Calculated properties

We ran r2SCAN on LiNNpSe [R3̄m] and found that its magnitude of C_Q(N) is 0.0083 MHz, its N NQR frequency ν_NQR (highest line) is 0.0062 MHz, its selenium electric field gradient (V_zz) is 4.24 ×10²¹ V/m² and its (V_xx − V_yy)/V_zz at the Se site is 0.00.
When Al₃Sc₂Zn [Pmm2] is calculated with r2SCAN, the product of resistivity and electron mean free path along the least favourable axis is 20.7 ×10⁻¹⁶ Ω m².
In experiments on C2H30MgO18S2 (R-3), the volume is 9.89 Å³/atom (diffraction). When C2H30MgO18S2 [R-3] is calculated with r2SCAN+rVV10, the cell volume per atom is 9.3 Å³ per atom.
When TiNbAl2 [P4/mmm] (1 + 1 superlattice) is calculated with HSE06, the bulk elastic modulus is 139 GPa.
We ran WC on Bi₂CuKO₂Se₂ [P4̄m2] (remark: doubtful: it includes the strain energy of another functional's geometry) and found that its ΔE_f is -0.59 eV per atom.
When LiBiF6 [R-3] is calculated with r2SCAN shifted to the HSE06 gap, the long-wavelength refractive index is 1.55, the ion-clamped dielectric constant is 2.41, the n(589 nm) is 1.57, the optical anisotropy Δn in the long-wavelength limit is 0.000, the optical birefringence at 589 nm is 0.000 and the V_d is 38.
When RhSc₄Zr [P4/mmm] is calculated with r2SCAN, the ħω_p is 2.97 eV, the root-mean-square Fermi velocity is 2.69 ×10⁵ m/s, the ρ·λ is 16.3 ×10⁻¹⁶ Ω m², the lowest free-carrier plasma energy is 0.64 eV, the maximum Drude plasma frequency is 3.60 eV and the product of resistivity and electron mean free path along the most favourable axis is 11.2 ×10⁻¹⁶ Ω m².
We ran r2SCAN+U on Sr2FeNbO6 [I4/m] and found that its electron effective mass in the ab plane is 3.0 m₀ and its effective electron mass in the c direction is 1.9 m₀.
When RbLi2InBr5Cl [P1] (at 1 GPa) is calculated with PBEsol (remark: without LO-TO splitting), the maximum zone-center phonon frequency (no LO-TO splitting) is 304 cm⁻¹.
We ran r2SCAN on TiRuFeGe [F-43m] and found that its photon energy at which the absorption coefficient reaches 10 μm⁻¹ is 1.242 eV, its 589 nm reflectivity is 56.44 %, its extinction coefficient k at 589 nm is 2.320 and its n(193 nm) is 1.466.
We ran HSE06 on AsNbP₂Ta₂ [Amm2] and found that its minimum optical phonon frequency ω_min at the Γ point (imaginary modes negative) is 138.3 cm⁻¹.
We ran LDA on TiIrAl5 [P4/mmm] and found that its average DOS within approximately ±0.2 eV of the Fermi level is 0.436 states/eV per atom.
When CaO₆SeZr [P312] (biaxially strained by +1.6% in the (112̄0) plane, cell otherwise fixed) is calculated with r2SCAN (remark: doubtful), the direction-averaged hole mass m_h (harmonic mean) is 5.396 m₀.
When MgScY₂ [P4/mmm] is calculated with r2SCAN, the reflectivity at 450 nm is 52 %, the reflectivity at 550 nm is 51 %, the reflectivity at 633 nm is 47 % and the reflectivity at 650 nm is 48 %.
We ran r2SCAN+rVV10 on C₁₆H₁₄N₂O₄Pb [C2/c] and found that its nitrogen electric field gradient (V_zz) is -7.62 ×10²¹ V/m², its (V_xx − V_yy)/V_zz at the N site is 0.16, its magnitude of C_Q(N) is 3.77 MHz, its N NQR frequency ν_NQR (highest line) is 2.97 MHz, its lead electric field gradient (V_zz) is 17.5 ×10²¹ V/m² and its (V_xx − V_yy)/V_zz at the Pb site is 0.92.
We ran r2SCAN+U on CoCs₄O₆Ti [Amm2] and found that its net magnetization is 0.00 μB per atom.